Calculated properties

According to PBE, orthorhombic lead hafnium oxide (Imma, orthorhombic) has a compression modulus of 156 GPa. Experiment gives PbHfO3 (orthorhombic perovskite, Pbam) a bulk modulus of 142 GPa.
At the PBEsol level, rock-salt ScN (Fm-3m) (at 1.5 GPa) shows a density of states N(E) averaged over approximately EF ± 0.2 eV of 0.032 states/eV per atom, a G_Hill of 169.3 GPa, a VRH Young's modulus of 404.3 GPa, an elastic stiffness constant C11 of 443.4 GPa, an elastic stiffness constant C12 of 108.6 GPa and an elastic stiffness constant C44 of 170.6 GPa.
At the PBE level, tetragonal ordered Sn0.5Ge0.5Se2 (I-4, tetragonal) (ε_biax = +0.75% in the (001) plane) shows a static dielectric constant ε0 of 10.6.
At the r2SCAN level, ZnSnS2 (Pbcn) shows a ρ_calc of 4.15 g/cm3 and a cohesive energy per atom of 3.35 eV atom⁻¹.
According to r2SCAN+D4, triclinic F6GeOS2 (P1, triclinic) has a magnetization M of 0.00 μ_B/atom.
At the HSE06 level, tetragonal silicon diphosphide (P-421m, tetragonal) shows a calculated smallest direct band-gap energy Eg,dir of 2.32 eV and a ρ_calc of 2.34 g/cm3. Experiment gives SiP2 (orthorhombic layered, Pnma) a smallest direct gap of 2.26 eV (polarisation-resolved reflectance contrast).
According to r2SCAN, γ-CuTi has a compression modulus of 145 GPa.
At the HSE06 level, SrHfF6 (Cmme) shows a magnetization M of 0.00 μ_B/atom.
According to PET-MAD-S 1.6 (machine-learned potential), tetragonal CNbW (P4/nmm, tetragonal) has a wavenumber of the lowest-lying optical phonon at the Brillouin zone centre (negative if imaginary) of 107.0 cm^-1.
According to PBE, monoclinic arsenious oxide (P21/c, monoclinic) has an average volume per atom of 19.0 A^3/atom. Experiment gives it a volume of 16.56 Å³/atom (diffraction).
According to r2SCAN, cubic Ga7Pd3 (Im-3m, cubic) has a ρ_calc of 7.92 g/cm3, a ΔE vs. competing phases of -14 meV per atom, a cohesive energy per atom of 3.64 eV atom⁻¹ and a Fermi-level density of states of 0.20 per eV per atom.
At the r2SCAN level, hexagonal Cu2InSb (P-6m2, hexagonal) shows a formation enthalpy of -0.04 eV atom⁻¹.